First-principles data

Mg2Ge3O8 in C2/m, Ge_i defect
functional: DD-RSH-CAM
transition level above valence band (+4/+2): 4.39 eV
transition level below conduction band (+4/+2): 2.82 eV

MoIrCu4 in F-43m
functional: DFT-PBEsol
formation energy: 0.11 eV/atom

CoZnSn2O6 in R3
functional: MACE-MPA-0 (machine-learned potential)
remark: without LO-TO splitting
highest zone-center phonon frequency: 564 cm-1

Ba3InAlSn2 in Imm2
functional: DFT-r2SCAN
absorption of a small sphere in water (400 to 700 nm): 14 μm²/μm³
absorption of a small sphere in water (700 to 1350 nm): 4.3 μm²/μm³

CaCo2Si2 in I4/mmm, (103) surface, no spin
functional: DFT-r2SCAN
work function: 3.85 eV

W2SeS3 in P-6m2, hole carriers
functional: r2SCAN + spin-orbit coupling
remark: The undoped crystal's own electrons and holes change the coefficient by 10 μV/K or more up to 10¹⁸ per cm³ at 900 K, and the second set's often at heavier doping and lower temperature too. Those values hang on the gap, and on giving electrons and holes the same relaxation time. r2SCAN usually makes a gap too narrow. HSE06 gives these bands a gap of 1.14 eV
Seebeck coefficient at 300 K (doping 1e+18 per cm³): 422 μV/K
Seebeck coefficient at 300 K (doping 1e+19 per cm³): 225 μV/K
Seebeck coefficient at 300 K (doping 1e+20 per cm³): 74 μV/K
Seebeck coefficient at 300 K (doping 1e+21 per cm³): 26 μV/K

Ba4Mg(CN2)4F2 in P21/c
functional: DFT-r2SCAN
rms displacement at 298 K (C, a): 0.094 Å
rms displacement at 298 K (C, b): 0.097 Å
rms displacement at 298 K (C, c): 0.098 Å
rms displacement at 298 K (N, a): 0.117 Å
rms displacement at 298 K (N, b): 0.125 Å
rms displacement at 298 K (N, c): 0.124 Å

Ni2CuSn4 in R-3m
functional: PET-OMat-S (machine-learned potential)
lowest optical phonon at the zone centre (negative if imaginary): 69.28 cm⁻¹

Rb2PmPuTe4 in P2/m
functional: r2SCAN+rVV10
formation energy: -1.56 eV/atom

MgTl2SiSe4 in I-42m
functional: CAM-B3LYP
calculated band gap: 3.52 eV

Ba2ZrHfO6 in P4/mmm
functional: MACE-MPA-0 (machine-learned potential)
volume: 15.1 Å³/atom

GdBiTe3 in R3m
functional: DFT-r2SCAN
calculated band gap: 1.36 eV

SrZnAl2S5 in C2/m
functional: DFT-r2SCAN
density: 2.83 g/cm³
energy above competing phases: 114 meV/atom
cohesive energy: 4.23 eV/atom

RuAsTe in P-1, Sb_As defect, 1 out of 12
functional: DFT-HSE06
calculated widest gap near the Fermi level: 1.671 eV
calculated gap between filled and empty levels: 1.671 eV

SrCuAsSe3 in P21/m
functional: DFT-HSE06
calculated least direct gap: 0.75 eV
calculated band gap with spin-orbit coupling: 0.66 eV
calculated least direct gap with spin-orbit coupling: 0.73 eV

MgScO(BO3) in Pnma
functional: DFT-r2SCAN
strongest infrared line: 1220 cm-1
strongest infrared line's intensity: 1131 km/mol
total infrared intensity: 5863 km/mol
highest polar longitudinal frequency: 1428 cm-1

MgGa7 in Fm-3m
functional: DFT-r2SCAN
shear modulus: 10.5 GPa
Young's modulus: 29.6 GPa
Poisson ratio: 0.41
density: 5.95 g/cm³
hydrostatic bulk modulus: 56.7 GPa
universal anisotropy index: 0.00

Y2Cu2Ga3 in Cmcm
functional: DFT-r2SCAN
states at the Fermi level: 0.55 per eV per atom

orthorhombic MgSiN2 in Pna21, Yb_Mg defect
functional: r2SCAN with HSE06 band edges
zero phonon line (electron capture at charge +1): 2.93 eV
relaxation energy (electron capture at charge +1): 0.54 eV
mean phonon energy (electron capture at charge +1): 88 meV
lower bound on the Huang Rhys factor (electron capture at charge +1): 6.1
classical barrier to nonradiative capture (electron capture at charge +1): 2.65 eV
emission peak if radiative (electron capture at charge +1): 2.39 eV

BaGdCuTe3 in Cmcm
functional: r2SCAN+rVV10
remark: without LO-TO splitting
highest zone-center phonon frequency: 152 cm-1

HoHBr2 in P63/mmc
functional: HSE06+D3
density: 6.51 g/cm³
energy above competing phases: -63 meV/atom

MgTi2O5 (001) with a cubic BN (110) overlayer
functional: r2SCAN+rVV10
work of separation: 1.85 J/m²
shortest distance across: 1.48 Å
interface dipole: 1.99 eV

Zr4AuIn3 in P4/mmm
functional: DFT-r2SCAN
remark: metallic, and in good metals electrons carry most of the heat
electronic thermal conductivity by Wiedemann Franz at 300 K: 29 W/(m K)
bulk over shear modulus: 2.04
longitudinal sound speed: 4.49 km/s
transverse sound speed: 2.44 km/s
mean sound speed: 2.73 km/s
Debye temperature: 293 K
minimum lattice thermal conductivity: 0.68 W/(m K)

Gd3TaO7 in Pnma
functional: DFT-r2SCAN
net magnetic moment: 0.00 μB/atom

IrNi6AgAl8 in Cmmm
functional: optB88-vdW
remark: doubtful: it includes the strain energy of another functional's geometry
formation energy: -0.60 eV/atom

P-3m1 SrMg2Bi2(10-11) on R-3m B(10-11)
functional: r2SCAN+rVV10 with HSE06 band edges
conduction offset (film less substrate): -1.48 eV

Ti3Cu4 contact to CdS (000-1)
functional: DFT-r2SCAN
interface energy: -0.91 J/m²

FeOF in Pnma
functional: r2SCAN+U
mean surface energy of the equilibrium shape: 0.75 J/m²
share of the equilibrium shape on its main form of face: 43 %
flatness of the equilibrium shape: 1.91
elongation of the equilibrium shape: 1.12
sphericity of the equilibrium shape: 0.85
formation energy of a 5 nm particle: -2.021 eV per atom

Sr3Rh2Pd2Sb4 in P-3m1
functional: r2SCAN+rVV10
permittivity at 633 nm (ε1): -1.8
permittivity at 633 nm (ε2): 12

epsilon-TiO, under biaxial strain of +4.5% in the (0001) plane, other dimensions fixed
functional: PET-OMat-S (machine-learned potential)
remark: without LO-TO splitting
highest zone-center phonon frequency: 485 cm-1

UAs in P63/mmc, NiAs-type input structure
functional: DFT-r2SCAN
remark: doubtful: the cell isn't fully relaxed
net magnetic moment: 1.47 μB/atom

rocksalt CdS
functional: DFT-r2SCAN
volume: 20.3 Å³/atom
experiment: CdS (F-43m): volume = 24.81 Å³/atom (diffraction)